We ran r2SCAN+U fit to orders, Monte Carlo on manganese metatitanate (MnTiO3) in R3c, no. 161 and found that its T_N (fit to magnetic configurations) is 19 K. Experiment gives MnTiO3 (R3c) a Néel temperature of 24 K (II). We ran DFT-r2SCAN on CsCu2Se2 in Pmm2, no. 25 and found that its atomic volume is 33 Å3/atom. When Na2OsO4 in P-62m is calculated with DFT-r2SCAN, the atomic volume is 12 Å3/atom. When a sheet of Pt4SeS7 (+1% biaxial strain in its plane) is calculated with DFT-PBE (remark: doubtful), the E_vac − E_CBM is 4.8 eV. We ran r2SCAN+U on MnTaO4 in P-1, no. 2 and found that its atomic volume is 11 Å3/atom. When tetragonal MnCuAs in P4/nmm is calculated with DFT-r2SCAN, the atomic volume is 15 Å3/atom. We ran DFT-PBE on CsK3Cl4 in Pm-3m and found that its atomic volume is 36 Å3/atom. We ran r2SCAN on germanium containing 10^19.45 zinc atoms per cm³ and grown at 425 °C and found that its base-10 logarithm of the hole concentration per cm³ is 19.46, its acceptor level above the valence band maximum is 0.0203 eV and its supersaturation (μ − μ_sat) is 0.289 eV. We ran r2SCAN+rVV10 on Cs3SbBr6 in Fm-3m and found that its formation energy from the elements is -1.5 eV atom⁻¹. We ran DFT-PBEsol on palladium (Pd) (external pressure of 6 GPa) and found that its calculated band gap Eg is 0.0 eV. As measured, Pd (Fm-3m) at ambient pressure has a band gap of 0 eV (a metal, no gap). We ran DFT-HSE06 on CaMgGe in Pnma, no. 62 and found that its formation energy from the elements is -0.6 eV atom⁻¹. We ran DFT-r2SCAN on Cs2PdI4Cl2 in I4/mmm and found that its atomic volume is 39 Å3/atom. When Ca2AsCl in R-3m, no. 166 is calculated with DFT-PBEsol, the electron effective mass m* is 0.44 m0. We ran DFT-PBEsol on NdNiAl in P-62m, no. 189 (remark: 4f moments left out) and found that its magnetization M is 0.0 Bohr magnetons per atom. Experimentally, it has a saturation moment per atom of 0.533 μB (Fe2P type, printed per rare-earth atom). We ran r2SCAN+U on Li5Al3Mo2O10 in Cmc21 and found that its largest atomic magnetic moment is 1.55 Bohr magnetons, its μ_0M_s is 0.00 T and its lowest energy among non-FM spin configurations, referenced to FM is -679 meV per magnetic atom. We ran DFT-r2SCAN on TaNiSi in Pnma and found that its crystal density is 11.19 g/cm³, its formation energy with respect to competing phases is -66 meV/atom, its energy of cohesion is 6.47 eV atom⁻¹ and its electronic DOS g(EF) is 0.53 per eV per atom. When a (001) slab of rutile vanadium(IV) oxide in P42/mnm, no. 136 (7.0 Å slab) is calculated with DFT-PBEsol, the calculated band gap Eg is 0.0 eV. As measured, bulk VO2 (monoclinic M1, P21/c) has a band gap of 0.6 eV. When KCu2S2 in P-3m1, no. 164 is calculated with DFT-r2SCAN, the minimum principal-axis plasma energy ħω_p,min is 1.13 eV, the solar absorptance of a flat surface is 64 % and the Ep,mid/Ep,max of the three principal plasma energies is 1. When Hf2OSe3 in P-3m1, no. 164 is calculated with r2SCAN+rVV10, the atomic volume is 22 Å3/atom. We ran r2SCAN+rVV10 on RbMnBe3As3 in P4mm and found that its crystal density is 4.33 g/cm³ and its energy of cohesion is 3.52 eV atom⁻¹. We ran DFT-r2SCAN on K2NaAg3(CN)6 in P-31m and found that its calculated band gap Eg is 2.8 eV. When Ti5Ru3 in Im-3m, no. 229 is calculated with DFT-r2SCAN, the largest atomic magnetic moment is 1.12 Bohr magnetons, the μ_0M_s is 0.00 T, the magnitude of the spin polarization at the Fermi level is 0.0 % and the lowest energy among non-FM spin configurations, referenced to FM is -44 meV per magnetic atom. When LaPdGe in Pnma, no. 62 is calculated with a learned potential, quasi-harmonic to first order, on a structure that the potential relaxed and DFT didn't, the direction-averaged linear CTE at 300 K (MLIP) is 15.9 ppm/°C, the Grüneisen parameter γ at 300 K (MLIP) is 2.27, the thermal pressure coefficient at 300 K from a machine-learning potential is 4.28 MPa/K, the MLIP-predicted coefficient of thermal expansion αa at 300 K is 31.6 ppm/°C, the MLIP-predicted axial thermal expansion coefficient αb at 300 K is 7.8 ppm/°C and the thermal expansion coefficient along the c axis at 300 K from a machine-learned potential is 8.3 ppm/°C. We ran DFT-r2SCAN on SnGeSi in P3m1 and found that its a is 4.173 Å and its unit-cell edge length c is 10.24 Å.